triclinic Mg2Ru7O18 [No. 2]; r2SCAN; E_hull 122 meV per atom; cohesive energy E_c 4.95 eV/atom; density of states at the Fermi level 0.13 per eV per atom; band-structure Sommerfeld coefficient γ_band 8.4 mJ/(mol K²); ρ 5.60 g/cc
ThCr2Si2-type BaCo2As2; r2SCAN; E_hull 0.0 meV per atom; cohesive energy E_c 4.08 eV/atom; density of states at the Fermi level 0.59 per eV per atom; band-structure Sommerfeld coefficient γ_band 6.95 mJ/(mol K²); ρ 6.81 g/cc [experiment: Sommerfeld coefficient = 44.4 mJ/(mol K²) (below 10 K, by relaxation calorimetry, on a single crystal)]
rhombohedral Ho6BiO12 [No. 148]; r2SCAN; E_hull 14 meV per atom; density of states at the Fermi level 0.42 per eV per atom; band-structure Sommerfeld coefficient γ_band 18.8 mJ/(mol K²); ρ 8.91 g/cc; total moment (4f moments not included) 1 μB per formula unit; ΔH_f (incl. SOC) -3.276 eV/atom
Rh6Ir2Cu [C2/m]; r2SCAN; E_hull 32 meV per atom; cohesive energy E_c 5.63 eV/atom; density of states at the Fermi level 1.17 per eV per atom; band-structure Sommerfeld coefficient γ_band 24.93 mJ/(mol K²); ρ 14.44 g/cc; ΔH_f (incl. SOC) 0.005 eV/atom
monoclinic YAu8In2 [No. 12]; r2SCAN; E_hull 57 meV per atom; cohesive energy E_c 3.63 eV/atom; density of states at the Fermi level 0.29 per eV per atom; band-structure Sommerfeld coefficient γ_band 7.5 mJ/(mol K²); ρ 14.99 g/cc; ΔH_f (incl. SOC) -0.330 eV/atom
monoclinic Sc5Ir2 [No. 15]; r2SCAN; E_hull 37 meV per atom; cohesive energy E_c 5.65 eV/atom; density of states at the Fermi level 0.87 per eV per atom; band-structure Sommerfeld coefficient γ_band 14.35 mJ/(mol K²); ρ 6.82 g/cc; ΔH_f (incl. SOC) -0.739 eV/atom
monoclinic CsNiBr4 [No. 12]; r2SCAN+U+rVV10; E_hull 157 meV per atom; density of states at the Fermi level 0.27 per eV per atom; band-structure Sommerfeld coefficient γ_band 3.78 mJ/(mol K²); ρ 4.46 g/cc
monoclinic Pd2TiTe3 [No. 11]; r2SCAN+rVV10; E_hull 55 meV per atom; cohesive energy E_c 4.11 eV/atom; density of states at the Fermi level 0.69 per eV per atom; band-structure Sommerfeld coefficient γ_band 9.66 mJ/(mol K²); ρ 7.30 g/cc; ΔH_f (incl. SOC) -0.546 eV/atom
cubic TcBe22 [No. 227]; r2SCAN; E_hull 3 meV per atom; cohesive energy E_c 3.98 eV/atom; density of states at the Fermi level 0.14 per eV per atom; band-structure Sommerfeld coefficient γ_band 7.8 mJ/(mol K²); ρ 2.60 g/cc
Mg2NbRh3 [P-3m1]; r2SCAN; E_hull 0.0 meV per atom; cohesive energy E_c 4.97 eV/atom; density of states at the Fermi level 0.19 per eV per atom; band-structure Sommerfeld coefficient γ_band 2.76 mJ/(mol K²); ρ 8.27 g/cc
tetragonal NiPt4CuGa2 [No. 123]; r2SCAN; E_hull 46 meV per atom; cohesive energy E_c 5.07 eV/atom; density of states at the Fermi level 0.45 per eV per atom; band-structure Sommerfeld coefficient γ_band 8.56 mJ/(mol K²); ρ 15.58 g/cc; ΔH_f (incl. SOC) -0.420 eV/atom
Y3Rh8Sb4 [Fm-3m]; r2SCAN; E_hull 0.0 meV per atom; cohesive energy E_c 5.19 eV/atom; density of states at the Fermi level 0.60 per eV per atom; band-structure Sommerfeld coefficient γ_band 21.1 mJ/(mol K²); ρ 9.70 g/cc; ΔH_f (incl. SOC) -0.778 eV/atom